At the HSE06+D3(BJ) level, tetragonal ZrTa3Si4Te4 in I4mm shows a volume of 19.7 Å3/atom.
At the r2SCAN level, tetragonal Pd4S in P-42_1c shows a volume of 14.9 Å3/atom.
At the CHGNet 0.3.0 (machine-learned potential) level, tetragonal V5MnFe4 in P4/mmm shows a volume of 12.0 Å3/atom.
At the PBEsol level, Cu2HgBrCl2I in P1 shows a volume of 26.5 Å3/atom.
According to SevenNet-l3i5 (machine-learned potential), monoclinic RbK2TlBr4 in P2/m has a volume of 39.2 Å3/atom.
According to HSE06, monoclinic Y2(CN2)3 in C2/m has a volume of 12.8 Å3/atom.
According to r2SCAN, tetragonal Sr2CaAu4Sn3 in P-4m2 has a volume of 26.0 Å3/atom.
According to MACE-MPA-0 (machine-learned potential), monoclinic Pd2PtCd2O8 in C2/m has a volume of 13.3 Å3/atom.
According to r2SCAN+D3(BJ), C3H6N8O in P21/c (at 2 GPa) has a volume of 8.6 Å3/atom. Measurements on C3H6N8O (P21/c) at ambient pressure find a volume of 9.62 Å³/atom (116 K, diffraction).
At the r2SCAN level, Cs2PuTa3O12 in R-3m shows a volume of 16.4 Å3/atom.
According to r2SCAN, tetragonal Ti4Ru5In in P4/mmm has a volume of 14.8 Å3/atom.
According to r2SCAN, orthorhombic Zr3RhO in Cmcm has a volume of 16.8 Å3/atom.
At the r2SCAN level, tetragonal MgMnSn4 in I4/mcm shows a volume of 23.1 Å3/atom.
At the SevenNet-0 (machine-learned potential) level, BaMgIn3 in I-4m2 (+0.5% biaxial strain in the (001) plane) shows a volume of 30.7 Å3/atom.
According to SOGGA, hexagonal Sc3RuGa2Zn3 in P-62m has a volume of 16.8 Å3/atom.
At the r2SCAN+D4 level, rhombohedral CH6F6N3P in R-3m shows a volume of 9.1 Å3/atom. As measured, CH6F6N3P (R-3m) has a volume of 9.95 Å³/atom (diffraction).
At the SCAN level, cubic TiNbMoIr in F-43m shows a volume of 15.6 Å3/atom.
At the MACE-MPA-0 (machine-learned potential) level, Mn2Co2Al7 in C2/m (+2% biaxial strain in the (001) plane) shows a volume of 13.7 Å3/atom.
According to PET-MAD-S 1.6 (machine-learned potential), Bi3O4At in P4/mmm has a volume of 19.8 Å3/atom.
At the PBEsol level, HgCd3S2Se2 in Pmm2 shows a volume of 26.5 Å3/atom.
At the PBEsol level, orthorhombic Ru2CuAl3 in Cmmm shows a volume of 13.0 Å3/atom.
At the r2SCAN level, orthorhombic Ti2Ni2Si3 in Cmcm shows a volume of 13.3 Å3/atom.
According to r2SCAN, rhombohedral La2Rh3Si in R-3m has a volume of 18.5 Å3/atom.
At the r2SCAN+rVV10 level, Ca2NdRuO6 in Pc shows a volume of 12.9 Å3/atom.